compound & symmetry & system & method & remark & volume [Å³ per atom] & expt. \\
\hline
fcc copper & - & at 4.5 GPa & GGA-PBE & - & 12 & Cu (Fm-3m) at ambient pressure: volume 11.79 Å³/atom (293 K, diffraction) \\
orthorhombic YSeS & No. 63 & - & r²SCAN+rVV10 & - & 23 & - \\
hexagonal ScCsI3 & No. 194 & - & r2SCAN meta-GGA & - & 41 & - \\
tetragonal ZnBe3O4 & No. 121 & +1.5% biaxial strain in the (001) plane & PET-MAD-S 1.6 (machine-learned potential) & - & 8 & - \\
triclinic TiSi2GeO8 & No. 2 & - & r2SCAN meta-GGA & - & 9 & - \\
CaPt2As & P63/mmc & - & r²SCAN+rVV10 & - & 19 & - \\
cubic ScB3N4 & No. 215 & - & PET-OMAD-S (machine-learned potential) & - & 8 & - \\
rock-salt zirconium carbide & No. 225 & - & GGA-PBE & - & 13 & volume 12.98 Å³/atom (298 K, diffraction) \\
monoclinic V2YbKO7 & No. 5 & - & r2SCAN meta-GGA & - & 15 & - \\
zinc-blende gallium phosphide & No. 216 & - & optB88-vdW & - & 21 & volume 20.24 Å³/atom (diffraction) \\
trigonal V5Ba5O14 & No. 164 & - & r²SCAN+U & - & 15 & - \\
cristobalite-type BAsO4 & I-4 & - & rev-vdW-DF2 & - & 11 & volume 11.26 Å³/atom (diffraction) \\
Ga3AlSb4 & P-4m2 & - & GGA-PBEsol & - & 29 & - \\
trigonal ordered Sn0.5Ge0.5 & No. 164 & - & GGA-PBEsol & - & 29 & - \\
trigonal AlInPAs & No. 156 & +0.75% biaxial strain in the (0001) plane & AM05 & - & 24 & - \\
ScCoP & Pnma & no spin & r2SCAN meta-GGA & - & 14 & - \\
PNH2F2 & P21/m & - & r²SCAN+D4 & - & 12 & PNH2F2 (P21/c): volume 12.36 Å³/atom (diffraction) \\
rhombohedral CaCS3 & No. 167 & - & MACE-MPA-0 (machine-learned potential) & doubtful: it relaxed to a cell whose proportions differ from the given one's by over 8% & 23 & - \\
AgHg3Te3I & Cm & - & r2SCAN meta-GGA & - & 36 & - \\
rhombohedral U2B2C & No. 166 & - & r2SCAN meta-GGA & - & 13 & - \\
tetragonal SnCu2ScY & No. 136 & no spin & r2SCAN meta-GGA & - & 19 & - \\
monoclinic Mo2TiTa & No. 10 & - & optB88-vdW & - & 16 & - \\
monoclinic Cr5Mg2S7 & No. 8 & - & r2SCAN meta-GGA & - & 17 & - \\
rhombohedral NaAsCO & No. 160 & - & GGA-PBE & doubtful: it relaxed to a cell whose proportions differ from the given one's by over 8% & 33 & - \\